r²SCAN gives ordered Sr0.5Ca1.5Si (space group Pmc21) (temp. 300 K) an a-axis κ_ph within one 100 nm crystallite of 1.4 W/m·K, a single-grain lattice thermal conductivity κ_l (b axis, 100 nm grain) of 1.3 W/m·K and a phonon thermal conductivity in the c direction inside one 100 nm grain of 1.3 W/m·K.
r²SCAN gives Ta3V2Ge3 (space group P63/mcm) a plasma energy of 1.89 eV, a √⟨v_F²⟩ of 1.87 ×10⁵ m/s, a ρ·λ of 29.1 ×10⁻¹⁶ Ω m², a minimum plasma frequency of 1.79 eV, a maximum plasma frequency of 2.08 eV and a resistivity × MFP along the best axis of 26.0 ×10⁻¹⁶ Ω m².
r²SCAN gives BaCm2Si2S8 (space group Cc) an average net Bader charge per Ba atom of 1.54 e, an average QTAIM charge on Cm of 1.93 e, an average net Bader charge per Si atom of 2.70 e and an average net Bader charge per S atom of -1.35 e.
HSE06 predicts that Mg2CoNb2O8 (space group C2/c) has a largest unsigned sphere-projected magnetic moment among cobalt sites of 2.63 Bohr magnetons.
r2SCAN+rVV10 gives Ba2Bi3Sb2 (space group C2/m) a minimum Bi–Sb interatomic distance of 3.05 Å, a nearest-neighbour Bi–Bi distance of 3.28 Å and a minimum Ba–Sb interatomic distance of 3.60 Å.
r2SCAN+U gives PbCu2(SeO3)3 (space group P-1) an absolute value of the spin moment μ_S at the Cu site (SOC included) of 0.71 Bohr magnetons.
r²SCAN predicts that NdEr3S6 (space group P21/m) (temp. 300 K) has a median mean free path of heat carriers of 39 nm, a median velocity of the phonons responsible for heat conduction of 2.2 km s⁻¹ and a median τ_ph (heat carriers) of 18 ps.
HSE06 predicts that a (110) film of ZrAuZn2 (about 9 Å thick) (remark: doubtful) has a density of states within about 0.2 eV of the Fermi energy of 0.385 states/eV per atom.
r2SCAN+U gives Cd5V3O(PO4)6 (space group C2/c) an atomic volume of 12.1 Å³ per atom. Experiment gives it a volume of 11.98 Å³/atom (diffraction).
HSE06 gives K3Sr2PaS6 (space group C2/m) a calculated band gap of 3.45 eV.
HSE06+SOC gives holes in KLaGeS4 (space group P21) a maximum power factor per unit relaxation time (PF/τ) at 300 K of 11 ×10¹⁰ W/(m K² s), a maximum power factor per unit relaxation time (PF/τ) at 600 K of 20 ×10¹⁰ W/(m K² s) and a maximum power factor per unit relaxation time (PF/τ) at 900 K of 25 ×10¹⁰ W/(m K² s).
r²SCAN predicts that Nd2RhSi3 (space group P6/mmm) has an electron-phonon resistivity at 300 K of 47.0 μΩ-cm.
r²SCAN predicts that Cu2GeSeS2 (space group Imm2) has a spectral position of the reflectivity minimum of 540 nm and a dip reflectivity R_dip of 27 %.
r²SCAN gives Sc5ZrAu6 (space group Immm) an EFG V_zz (Zr) of -2.10 ×10²¹ V/m², an unsigned quadrupole coupling constant (QCC) of Zr of 8.94 MHz and a highest ν_NQR(Zr) of 2.62 MHz.
r²SCAN gives Hf2AuN (space group Cmcm) a mean Bader basin volume V_Bader of Hf of 13.5 Å³, a mean Bader basin volume V_Bader of Au of 23.2 Å³ and a mean Bader basin volume V_Bader of N of 11.8 Å³.
r2SCAN+rVV10 predicts that TiO2(112) [I41/amd] on top of Si(100) [Fd-3m] has a work of separation per unit area of 1.38 J m⁻², a shortest interatomic distance across the interface of 1.70 Å and an interface dipole (ID) of 0.13 eV.
r²SCAN gives AgZn2Ga8 (space group P-1) a formation energy of 0.09 eV atom⁻¹.
r2SCAN+rVV10 with HSE06 band edges gives Fd-3m Si(110) on Pbcn MgNb2O6(100) a valence band offset of Si with respect to MgNb2O6 of 3.27 eV and a conduction band offset of Si with respect to MgNb2O6 of -0.79 eV.
r2SCAN+rVV10 predicts that La4C2Se (space group R-3m) has a real permittivity ε′ at 633 nm of 7.7 and an ε_2 at 633 nm of 13.
r2SCAN+rVV10 gives CsGdZnSe3 (space group Cmcm) a minimum Zn–Se interatomic distance of 2.43 Å, a minimum Gd–Se interatomic distance of 2.88 Å and a minimum Cs–Se interatomic distance of 3.61 Å.
r²SCAN predicts that ordered Sr0.5Ca0.5GeN2 (space group I-4) has an atomic volume of 13.8 Å³ per atom.
r2SCAN with HSE06 band edges predicts that As-site S (S_{As}) in Na3As (space group P63/mmc) (growth conditions giving the lowest defect formation energy) (remark: further charges may be stable) has a formation energy at the VBM for charge state +1 of -0.53 eV and a formation energy at the VBM for charge state 0 of 0.20 eV.
r2SCAN+rVV10 with HSE06 band edges predicts that a TiH2(101) [I4/mmm]/HgI2(001) [P42/nmc] Schottky contact (remark: this method failed a lab check: a barrier's change between two metals on one substrate) has an n-type barrier height of 0.11 eV and a p-type barrier height of 1.66 eV.
r2SCAN+U gives RbUO3 (space group Pm-3m) an elastic shear modulus of 75 GPa.
r²SCAN gives ZrAuZn (space group Immm) a plasma energy of 4.99 eV, a √⟨v_F²⟩ of 6.01 ×10⁵ m/s, a ρ·λ of 12.2 ×10⁻¹⁶ Ω m², a minimum plasma frequency of 3.13 eV, a maximum plasma frequency of 7.41 eV and a resistivity × MFP along the best axis of 5.75 ×10⁻¹⁶ Ω m².
r²SCAN gives Ag5PS4Cl2 (space group Amm2) a high-frequency dielectric constant of 5.70, a lattice contribution to the static dielectric constant of 6.90, an index of refraction (n) of 2.39, a birefringence of 0.126, a reflectance in the transparent region below the gap of 0.168 and an α_el of 37.7 Å³ per formula unit.
r2SCAN+rVV10 with HSE06 band edges predicts that Fm-3m CeO2(110) on Pnma MoO3(100) has a valence band offset of CeO2 with respect to MoO3 of 2.16 eV and a conduction band offset of CeO2 with respect to MoO3 of 2.44 eV.
r²SCAN gives Ni3Pt12Al (space group P4/mmm) an occupation n_3d per Ni atom of 8.7, a mean energy of the filled nickel 3d states measured from the Fermi level of -1.97 eV, an occupation n_5d per Pt atom of 8.9, a mean energy of the filled platinum 5d states measured from the Fermi level of -3.66 eV, an occupation n_3p per Al atom of 2.1 and a mean energy of the filled aluminum 3p states measured from the Fermi level of -5.17 eV.
r²SCAN predicts that CaLaPd6 (space group P-6m2) has a Fermi-level density of states of 0.35 per eV per atom.
r²SCAN predicts that La12InSi6 (space group Im-3) has a L* (CIELAB colour) of 80, a colour parameter a* of -2, a CIELAB b* of 7 and a chroma C* of 7.
r2SCAN+rVV10 and r2SCAN gives K3PS4 (space group Pnma) a frequency of the strongest IR mode of 545 cm-1, an IR intensity of the most intense mode of 495 km/mol, a sum of infrared (IR) band intensities of 2001 km/mol and a highest polar longitudinal optical phonon frequency of 577 cm-1.
HSE06+D3 gives a sheet of Zr3S3Se2Te (space group Cm) (layer number N = 1) an energy of cleavage of 0.23 J m⁻².